Computed values

[DFT (r2SCAN)] Sc4GeC2Sb (P-6m2) (remark: metallic, and in good metals electrons carry most of the heat): K/G = 1.55, longitudinal sound velocity vL = 6.48 km s⁻¹, speed of sound (transverse waves) = 3.82 km s⁻¹, average sound speed v_avg = 4.23 km s⁻¹, θ_Debye = 486 K, minimum lattice contribution to the thermal conductivity = 1.2 W/(m·K)
[r2SCAN with HSE06 band edges] orthorhombic CdP2, Ge atom occupying a P lattice site, 4a site (0.12, 0.44, 0.35), most favorable growth conditions for the defect: defect formation enthalpy with the Fermi energy at midgap = 0.74 eV
[DFT (r2SCAN)] NiCu2Sn4 (C2/m), -1% uniaxial strain along [001]: wavenumber of the lowest-lying optical phonon at the Brillouin zone centre (negative if imaginary) = 74.60 1/cm
[r2SCAN+rVV10 shifted to the HSE06 gap] C15H9N3O2 (P-1): long-wavelength index of refraction = 1.96, high-frequency dielectric constant ε∞ = 3.86, RI at 589 nm = 2.09, birefringence Δn at long wavelengths = 0.688, optical birefringence at 589 nm = 0.876, Vd = 8.7
[DFT (r2SCAN)] Sr2Cu3O4Cl2 (I4/mmm): Js = 0.062 T
[r2SCAN+rVV10] Ag8NiSn3Te4S8 (Cm): net spin moment = 0.00 μB/atom
[hybrid DFT (HSE06)] hexagonal diamond Si (P63/mmc), (10-10) surface, ending in Si over Si, from the bulk band edges: surface IP = 4.84 eV; vs observed: Si (phase not stated): surface ionisation energy = 5.15 eV (single crystal, cleaved surface, high-resistivity range, photoelectric threshold)
[r2SCAN+U+rVV10] V2AgCl8 (C2/m): cell volume per atom = 26.9 Å^3/atom
[r2SCAN+U] V2CaO4 (Fddd): cell volume per atom = 12.0 Å^3/atom; vs observed: V2CaO4 (Pnma): volume = 10.54 Å³/atom (diffraction)
[DFT (r2SCAN)] Ir4Co (I4/m): shear modulus = 200 GPa, Young's modulus (Y) = 499 GPa
[r2SCAN shifted to the HSE06 gap with spin–orbit coupling] BiMg2Cs2P (P4mm): long-wavelength index of refraction = 2.73, high-frequency dielectric constant ε∞ = 7.43, RI at 589 nm = 3.21, birefringence Δn at long wavelengths = 0.079, optical birefringence at 589 nm = 0.074, photon energy at which the direct absorption coefficient reaches 1 μm⁻¹ = 1.37 eV
[mBEEF] Al5Mo (P6_322): cell volume per atom = 15.0 Å^3/atom; vs observed: volume = 15.43 Å³/atom (diffraction)
[DFT (r2SCAN)] Li2RbI2Br (Imm2): E_form = -1.60 eV atom⁻¹
[DFT (r2SCAN)] InPdY (P-62m), neutral In vacancy, In-rich conditions (remark: ends as Pd on In's site beside a vacancy of Pd): unrelaxed defect formation energy = 2.33 eV, ΔM_tot = 0.0 μ_B
[PET-OMat-S (machine-learned potential)] In3AuAs2Te2 (P-4m2): E_form = -0.24 eV atom⁻¹
[r2SCAN+rVV10 shifted to the HSE06 gap] BaKAsS3 (P2_1/c): long-wavelength index of refraction = 2.19, high-frequency dielectric constant ε∞ = 4.78, RI at 589 nm = 2.30, birefringence Δn at long wavelengths = 0.080, optical birefringence at 589 nm = 0.094, Vd = 13